Formula; Space group; System; measured; Theory; Remark; Result
HfNiSi; F-43m; -; -; PBE; -; lowest optical-branch frequency at the BZ center (negative for an imaginary mode) 238.3 1/cm
As₂O₃; Fdd2; -; -; r2SCAN+D4; -; decomposition energy (negative if stable) 20 meV per atom
VCO₄; Cmm2; -; -; r2SCAN; -; ion-clamped dielectric constant 4.36
Ta₄SiTe₄; P4/mcc; -; -; r2SCAN+rVV10; -; "mass density 7.87 g/cm³; decomposition energy (negative if stable) 19 meV per atom; cohesive energy 5.91 eV/atom; Fermi-level density of states 0.12 per eV per atom"
Pb2OS; P4/nmm; -; -; HSE06+D3; -; heat of formation -0.76 eV/atom
Ga₄ZnMgN₄; P3̄m1; -; -; HSE06; -; "calculated smallest direct gap 2.47 eV; mass density 6.05 g/cm³"
Ag₂NO₃Cl; Pnma; -; -; HSE06; -; calculated smallest direct gap 3.64 eV
cubic antiperovskite Ca₃NSb; -; -3% biaxial strain in the (111) plane; -; PBEsol; -; "lowest optical-branch frequency at the BZ center (negative for an imaginary mode) 94.17 1/cm; lattice thermal conductivity at 300 K, averaged over x, y and z 6.935 W/m·K; lattice contribution to the thermal conductivity normal to the c axis at 300 K 7.165 W/m·K; lattice thermal conductivity κL along c at 300 K 6.475 W/m·K; direction-averaged lattice contribution to the thermal conductivity at 300 K with every element isotopically pure 7.070 W/m·K"
BaI2; Fm-3m; -; -; HSE06; -; calculated band-gap energy 4.48 eV
ordered Sn₀.₅Si₀.₅N; Cmce; -; -; r2SCAN; -; me* 0.42 mₑ
ordered Li₃Sb₀.₅As₀.₅; I4₁/amd; -; -; r2SCAN; -; "mass density 3.10 g/cm³; decomposition energy (negative if stable) 26 meV per atom; cohesive energy 2.62 eV/atom"
alpha-NiS; -; -; Debye temperature = 373 K (calorimetric, low-temperature heat capacity); MACE-MPA-0 (machine-learned potential); -; "elastic stiffness c44 19.72 GPa; Poisson's ratio (Hill) 0.401; longitudinal wave velocity of the polycrystalline aggregate 5.556 km/s; speed of sound (shear waves, polycrystal) 2.256 km/s; Debye temperature derived from elastic moduli 319.7 K"
BiMg₂I; P3̄m1; -; -; HSE06; -; calculated band-gap energy 1.24 eV
BiAlO₄; P6₃mc; -; -; r2SCAN; -; calculated band-gap energy 1.12 eV
GdLi₃F₆; P4/nmm; -; -; r2SCAN+rVV10; the magnetic order is undecided; "maximum on-site magnetic moment 6.83 μB; saturation magnetization 0.80 T; energy by which FM order is favored over the best competing order 0.0 meV per magnetic atom"
WCdBa₂O₆; I4/m; -; -; HSE06; -; calculated band-gap energy 4.63 eV
ZnSe; -; -; band gap = 2.58 eV (298 K, direct); PBEsol+D3; -; calculated band-gap energy 1.20 eV
Ra4Cu3TeO12; R-3m; -; -; r2SCAN; the magnetic order is undecided; net magnetic moment μ 0.14 μB/atom
Mg3Ni3As4; P-43m; -; -; MACE-MPA-0 (machine-learned potential); -; lowest optical-branch frequency at the BZ center (negative for an imaginary mode) 70.40 1/cm
Pb₂TeI₂; R3̄m; temperature: 300, bands: hse06, carriers: holes, doping: 19; -; derived from HSE06+D3 and from r2SCAN's bands fitted to HSE06's (with spin-orbit coupling); -; calculated Eg (with SOC) 1.01 eV
rock-salt SrS; -; +2.4% uniaxial strain along [111], other dimensions held; -; PBEsol; -; me* 0.40 mₑ
rhombohedral BiAgSe₂; R3̄m; -; volume = 24.77 Å³/atom (diffraction); r2SCAN; -; V/N 24.9 A^3/atom
antiperovskite Ba3SnO; Pm-3m; (100) surface; -; PBE; -; E_surf 0.55 J/m2
VK₂F₇; Imm2; -; -; r2SCAN+rVV10; -; V/N 16.8 A^3/atom
Co₂P; Fm3̄m; -; Co2P (Pnma): density = 7.55 g/cm³ (theoretical density); PBEsol; -; "mass density 7.474 g/cm³; average distance from each atom to its closest neighbor 2.206 Å; lattice parameter a 5.095 Å; mean bond length between the Co site and its 4 nearest neighbours 2.206 Å"
Re₂LiNaN₄; P3̄m1; -; -; r2SCAN; -; "mass density 9.68 g/cm³; decomposition energy (negative if stable) 2 meV per atom"
AlCuPt₂; P4/mmm; -; -; PBEsol; -; "lattice parameter a 3.940 Å; unit-cell edge length c 3.496 Å; mass density 14.71 g/cm³; average distance from each atom to its closest neighbor 2.634 Å"
antifluorite Na2Se; Fm-3m; -; -; PBEsol; -; me* 0.23 mₑ
Mg₂SeI₂; P3̄m1; -; -; HSE06; -; calculated band-gap energy 3.35 eV
HfTi2; P6/mmm; -; -; PBEsol; -; "electron-phonon-coupling-weighted log-average phonon energy 19.3 meV; defect-free London length λL 72 nm; coherence length ξ of the defect-free superconductor 255 nm; Fermi-surface variation of the superconducting energy gap Δ 47 %; λ × mean-squared phonon energy 238 meV²; thermodynamic critical magnetic field at 0 K 14 mT"
LiKS; P4/nmm; P_S defect; -; the study of a defect (r2SCAN, against HSE06's band edges); -; defect formation energy E_f (EF at midgap, most favorable chemical potentials) 0.98 eV
Be₃Cu₂Ru; P3̄m1; -; -; anisotropic Eliashberg theory in PBEsol; -; Tc obtained by solving the anisotropic Eliashberg equations 2.0 K